Formula & Space group & Functional & Result & expt. \\
\hline
La4Si2O7S3 & I41/amd & r²SCAN & energy above hull 0.0 meV/atom; cohesive energy 6.58 eV/atom; density 5.10 g/cm³ & density 5.18 g/cm³ (tetragonal, single crystal, calculated from X-ray cell) \\
zinc protactinium chloride (ZnPaCl$_{6}$) & C2/m, #12 & r2SCAN+rVV10 & energy above hull 71 meV/atom; cohesive energy 3.95 eV/atom; density 4.05 g/cm³; formation energy with spin-orbit coupling -1.896 eV/atom & - \\
rubidium strontium ruthenium oxide (Rb$_{2}$SrRu$_{2}$O$_{7}$) & I4/mmm, #139 & r²SCAN & energy above hull 2 meV/atom; cohesive energy 4.69 eV/atom; density 5.61 g/cm³ & - \\
CuC$_{10}$N$_{2}$H$_{6}$I$_{4}$Br$_{2}$ & P$\bar{1}$, #2 & r2SCAN+rVV10 & energy above hull 308 meV/atom; cohesive energy 4.48 eV/atom; density 3.36 g/cm³; formation energy with spin-orbit coupling 0.067 eV/atom & - \\
C$_{10}$H$_{12}$ClN$_{3}$O$_{3}$S & Cc, #9 & r2SCAN+rVV10 & energy above hull 281 meV/atom; cohesive energy 4.65 eV/atom; density 1.57 g/cm³ & - \\
potassium gallium hydride (KGaH$_{2}$) & Cmcm, #63 & r²SCAN & energy above hull 0.0 meV/atom; cohesive energy 2.40 eV/atom; density 2.56 g/cm³ & - \\
francium sodium gallium phosphide (Fr$_{2}$NaGaP$_{2}$) & Ibam, #72 & r2SCAN+rVV10 & energy above hull 0.0 meV/atom; density 5.57 g/cm³; formation energy with spin-orbit coupling -0.588 eV/atom & - \\
rubidium lead scandium chloride (RbPbScCl$_{6}$) & P$\bar{3}$1c, #163 & r2SCAN+rVV10 & energy above hull 46 meV/atom; cohesive energy 3.89 eV/atom; density 3.17 g/cm³; formation energy with spin-orbit coupling -2.072 eV/atom & - \\
zinc telluride & P4$_{2}$/mnm, #136 & r2SCAN+rVV10 & energy above hull 67 meV/atom; cohesive energy 2.56 eV/atom; density 5.42 g/cm³; formation energy with spin-orbit coupling -0.458 eV/atom & ZnTe (F-43m): cohesive energy 106.3 kcal/mol, density 5.65 g/cm³, formation enthalpy -119.2 kJ/mol, or -0.6177 eV/atom (experimental value from handbooks) \\
barium calcium magnesium telluride (BaCaMgTe$_{3}$) & Cmcm, #63 & r2SCAN+rVV10 & energy above hull 24 meV/atom; cohesive energy 3.96 eV/atom; density 4.74 g/cm³; formation energy with spin-orbit coupling -1.660 eV/atom & - \\
sodium bismuth sulfide (Na$_{2}$BiS$_{3}$) & P$\bar{1}$, #2 & r²SCAN & energy above hull 63 meV/atom; cohesive energy 3.07 eV/atom; density 4.01 g/cm³; formation energy with spin-orbit coupling -0.813 eV/atom & - \\
cesium rubidium thallium iodide (Cs$_{2}$Rb$_{3}$TlI$_{6}$) & C2/m, #12 & r2SCAN+rVV10 & energy above hull 27 meV/atom; cohesive energy 2.81 eV/atom; density 4.11 g/cm³; formation energy with spin-orbit coupling -1.523 eV/atom & - \\
rubidium lead neptunium sulfide (Rb$_{3}$Pb$_{2}$NpS$_{6}$) & C2/m, #12 & r2SCAN+rVV10 & energy above hull 0.0 meV/atom; cohesive energy 3.96 eV/atom; density 5.29 g/cm³; formation energy with spin-orbit coupling -1.246 eV/atom & - \\
Na2Pa2Te5 & Cmce & r2SCAN+rVV10 & energy above hull 34 meV/atom; cohesive energy 4.26 eV/atom; density 6.86 g/cm³; formation energy with spin-orbit coupling -1.090 eV/atom & - \\
potassium strontium plutonium fluoride (K$_{2}$SrPuF$_{8}$) & I$\bar{4}$m2, #119 & r2SCAN+U & energy above hull 5 meV/atom; density 4.75 g/cm³ & - \\
sodium scandium rhodium oxide (Na$_{4}$ScRh$_{3}$O$_{8}$) & R$\bar{3}$m, #166 & r²SCAN & energy above hull 10 meV/atom; cohesive energy 4.74 eV/atom; density 5.46 g/cm³ & - \\